Simulation summary

With PET-OMAD-S (machine-learned potential), we obtain for Hf2N2S (P-3m1) a lattice thermal conductivity (κ<sub>xx</sub> + κ<sub>yy</sub> + κ<sub>zz</sub>)/3 at 300 K of 14.04 W/m-K, a κ<sub>L</sub> (⊥ c, 300 K) of 17.41 W/m-K, a κ<sub>ph</sub> ∥ c at 300 K of 7.313 W/m-K and an isotropic average of the lattice thermal conductivity tensor at 300 K in the absence of isotopic disorder of 14.26 W/m-K.
With PET-OMat-S (machine-learned potential), we obtain for GaInN2 (I-42d) a lattice thermal conductivity (κ<sub>xx</sub> + κ<sub>yy</sub> + κ<sub>zz</sub>)/3 at 300 K of 53.97 W/m-K, a κ<sub>L</sub> (⊥ c, 300 K) of 54.96 W/m-K, a κ<sub>ph</sub> ∥ c at 300 K of 51.99 W/m-K and an isotropic average of the lattice thermal conductivity tensor at 300 K in the absence of isotopic disorder of 57.04 W/m-K.
Calculations on YPtSb (F-43m) (at 1.5 GPa) with PET-OMAD-S (machine-learned potential) yield a lattice thermal conductivity (κ<sub>xx</sub> + κ<sub>yy</sub> + κ<sub>zz</sub>)/3 at 300 K of 7.186 W/m-K and an isotropic average of the lattice thermal conductivity tensor at 300 K in the absence of isotopic disorder of 7.218 W/m-K.
Calculations on zinc blende CdS with GGA-PBEsol yield a lattice thermal conductivity (κ<sub>xx</sub> + κ<sub>yy</sub> + κ<sub>zz</sub>)/3 at 300 K of 15.93 W/m-K and an isotropic average of the lattice thermal conductivity tensor at 300 K in the absence of isotopic disorder of 16.83 W/m-K. When CdS (P63mc) is measured, the thermal conductivity is 0.2 W/(cm K) (300 K).
With PET-MAD-S 1.6 (machine-learned potential), we obtain for tetragonal rutile SnO<sub>2</sub> a lattice thermal conductivity (κ<sub>xx</sub> + κ<sub>yy</sub> + κ<sub>zz</sub>)/3 at 300 K of 42.86 W/m-K, a κ<sub>L</sub> (⊥ c, 300 K) of 36.07 W/m-K, a κ<sub>ph</sub> ∥ c at 300 K of 56.44 W/m-K and an isotropic average of the lattice thermal conductivity tensor at 300 K in the absence of isotopic disorder of 45.46 W/m-K. As measured, it has a thermal conductivity of 0.311 W/(cm K) (ceramic, 315 K, 98 wt% SnO2, bulk density 6.5 g/cm3), a thermal conductivity of 55 W/(m K) (rutile, in the basal plane) and a thermal conductivity of 98 W/(m K) (along c, 300 K).
With PET-MAD-S 1.6 (machine-learned potential), we obtain for stishovite (SiO<sub>2</sub>) (#136) (at 5 GPa) a lattice thermal conductivity (κ<sub>xx</sub> + κ<sub>yy</sub> + κ<sub>zz</sub>)/3 at 300 K of 87.19 W/m-K, a κ<sub>L</sub> (⊥ c, 300 K) of 70.53 W/m-K, a κ<sub>ph</sub> ∥ c at 300 K of 120.5 W/m-K and an isotropic average of the lattice thermal conductivity tensor at 300 K in the absence of isotopic disorder of 89.22 W/m-K. Experiment gives SiO2 (P42/mnm) at ambient pressure a thermal conductivity of 80 W/(m K) (single crystal, 295 K, time-domain thermoreflectance).
Calculations on Ca<sub>2</sub>ZnN<sub>2</sub> (#139) (+0.8% biaxial strain in the (001) plane) with PET-MAD-S 1.6 (machine-learned potential) yield a lattice thermal conductivity (κ<sub>xx</sub> + κ<sub>yy</sub> + κ<sub>zz</sub>)/3 at 300 K of 8.814 W/m-K, a κ<sub>L</sub> (⊥ c, 300 K) of 8.678 W/m-K, a κ<sub>ph</sub> ∥ c at 300 K of 9.087 W/m-K and an isotropic average of the lattice thermal conductivity tensor at 300 K in the absence of isotopic disorder of 9.203 W/m-K.
With PET-OMAD-S (machine-learned potential), we obtain for ScAlN<sub>2</sub> (#166) a lattice thermal conductivity (κ<sub>xx</sub> + κ<sub>yy</sub> + κ<sub>zz</sub>)/3 at 300 K of 23.94 W/m-K, a κ<sub>L</sub> (⊥ c, 300 K) of 24.20 W/m-K, a κ<sub>ph</sub> ∥ c at 300 K of 23.42 W/m-K and an isotropic average of the lattice thermal conductivity tensor at 300 K in the absence of isotopic disorder of 23.95 W/m-K.
Calculations on hexagonal LaCl3 (P63/m) with PET-OMat-S (machine-learned potential) yield a lattice thermal conductivity (κ<sub>xx</sub> + κ<sub>yy</sub> + κ<sub>zz</sub>)/3 at 300 K of 1.708 W/m-K, a κ<sub>L</sub> (⊥ c, 300 K) of 1.393 W/m-K, a κ<sub>ph</sub> ∥ c at 300 K of 2.339 W/m-K and an isotropic average of the lattice thermal conductivity tensor at 300 K in the absence of isotopic disorder of 1.719 W/m-K.
With PET-MAD-S 1.6 (machine-learned potential), we obtain for GaN (at 8 GPa) a lattice thermal conductivity (κ<sub>xx</sub> + κ<sub>yy</sub> + κ<sub>zz</sub>)/3 at 300 K of 264.9 W/m-K, a κ<sub>L</sub> (⊥ c, 300 K) of 259.1 W/m-K, a κ<sub>ph</sub> ∥ c at 300 K of 276.6 W/m-K and an isotropic average of the lattice thermal conductivity tensor at 300 K in the absence of isotopic disorder of 356.3 W/m-K. In the lab, GaN (wurtzite, P63mc) at ambient pressure shows a thermal conductivity of 2.3 W/(cm K), a thermal conductivity of 215 W/(m K) (in the basal plane, low defect density, natural isotopes) and a thermal conductivity of 225 W/(m K) (along c, low defect density, natural isotopes).
Calculations on 2H-AgGaO<sub>2</sub> with PET-OMAD-S (machine-learned potential) yield a lattice thermal conductivity (κ<sub>xx</sub> + κ<sub>yy</sub> + κ<sub>zz</sub>)/3 at 300 K of 19.85 W/m-K, a κ<sub>L</sub> (⊥ c, 300 K) of 19.10 W/m-K, a κ<sub>ph</sub> ∥ c at 300 K of 21.34 W/m-K and an isotropic average of the lattice thermal conductivity tensor at 300 K in the absence of isotopic disorder of 20.09 W/m-K.
With PET-OMat-S+D3(BJ) (machine-learned potential), we obtain for Al<sub>2</sub>PAs (#156) (+1.2% biaxial strain in the (11-20) plane) a lattice thermal conductivity (κ<sub>xx</sub> + κ<sub>yy</sub> + κ<sub>zz</sub>)/3 at 300 K of 46.55 W/m-K, a κ<sub>L</sub> (⊥ c, 300 K) of 51.38 W/m-K, a κ<sub>ph</sub> ∥ c at 300 K of 36.89 W/m-K and an isotropic average of the lattice thermal conductivity tensor at 300 K in the absence of isotopic disorder of 46.55 W/m-K.
Calculations on CaAl2Si2-type BaMg<sub>2</sub>As<sub>2</sub> with PET-OMAD-S (machine-learned potential) yield a lattice thermal conductivity (κ<sub>xx</sub> + κ<sub>yy</sub> + κ<sub>zz</sub>)/3 at 300 K of 4.671 W/m-K, a κ<sub>L</sub> (⊥ c, 300 K) of 4.887 W/m-K, a κ<sub>ph</sub> ∥ c at 300 K of 4.241 W/m-K and an isotropic average of the lattice thermal conductivity tensor at 300 K in the absence of isotopic disorder of 4.719 W/m-K.
Calculations on AlIn<sub>3</sub>P<sub>4</sub> (#215) with PET-OMat-S (machine-learned potential) yield a lattice thermal conductivity (κ<sub>xx</sub> + κ<sub>yy</sub> + κ<sub>zz</sub>)/3 at 300 K of 32.55 W/m-K and an isotropic average of the lattice thermal conductivity tensor at 300 K in the absence of isotopic disorder of 32.77 W/m-K.
With PET-MAD-S 1.6+D3(BJ) (machine-learned potential), we obtain for phase III KNO<sub>3</sub> (at 16 GPa) a lattice thermal conductivity (κ<sub>xx</sub> + κ<sub>yy</sub> + κ<sub>zz</sub>)/3 at 300 K of 5.540 W/m-K, a κ<sub>L</sub> (⊥ c, 300 K) of 6.348 W/m-K, a κ<sub>ph</sub> ∥ c at 300 K of 3.925 W/m-K and an isotropic average of the lattice thermal conductivity tensor at 300 K in the absence of isotopic disorder of 5.556 W/m-K. Experiment gives KNO3 (Pnma) at ambient pressure a thermal conductivity of 2.1 W/(m K) (273 K, sample pressed at 8000 atm). Experiment gives KNO3 (orthorhombic, Pnma) at ambient pressure a thermal conductivity of 2.1 W/(m K) (polycrystal, 298 K).
Calculations on cubic BaF<sub>2</sub> with PET-OMat-S (machine-learned potential) yield a lattice thermal conductivity (κ<sub>xx</sub> + κ<sub>yy</sub> + κ<sub>zz</sub>)/3 at 300 K of 5.122 W/m-K and an isotropic average of the lattice thermal conductivity tensor at 300 K in the absence of isotopic disorder of 5.131 W/m-K. In the lab, it shows a thermal conductivity of 0.109 W/(cm K) (single crystal, 305 K).